{"formula": "SeSCl2", "sg": "R3", "xc": "r2SCAN+D4", "ΔEf [eV atom⁻¹]": 0.0}
{"formula": "TiTeSe", "sg": "P3m1", "xc": "r2SCAN+D4", "ΔEf [eV atom⁻¹]": -1.1}
{"formula": "Fe2O3", "sg": "C2", "xc": "r2SCAN+U", "D_calc [g/cc]": 5.11, "E_compound − E_competing phases [meV per atom]": 49, "observed": "Fe2O3 (α (hematite), R-3c): density 5.26 g/cm³"}
{"formula": "Ba2Ca2Bi2O", "sg": "I4/mmm", "xc": "r2SCAN+rVV10", "D_calc [g/cc]": 6.04, "E_compound − E_competing phases [meV per atom]": -37, "cohesive energy [eV atom⁻¹]": 4.21}
{"formula": "MoP", "sg": "P-6m2", "case": "P = 6 GPa", "xc": "PBEsol", "computed band-gap energy [eV]": 0.0, "observed": "MoP (P-6m2) at ambient pressure: band gap 0 eV (a metal, no gap)"}
{"formula": "HoScO2Cl2", "sg": "P21/c", "xc": "r2SCAN+rVV10", "remark": "4f moments left out", "total magnetic moment per atom [Bohr magnetons per atom]": 0.0}
{"formula": "LiNiO2", "sg": "P2/c", "case": "double counting: following, kelvin: 600", "xc": "PBEsol+DMFT at 600 K, paramagnetic", "DMFT band gap in the paramagnetic phase [eV]": 1.1, "maximum persistent local magnetic moment along one axis in the paramagnetic state (DMFT) [μB]": 1.8, "max. local √⟨m_z²⟩ (DMFT) [μB]": 1.88, "observed": "LiNiO2 (R-3m): band gap 0.4 eV (powder)"}
{"formula": "Li2NiF4", "sg": "I4/mmm", "xc": "r2SCAN+U", "ΔEf [eV atom⁻¹]": -2.8}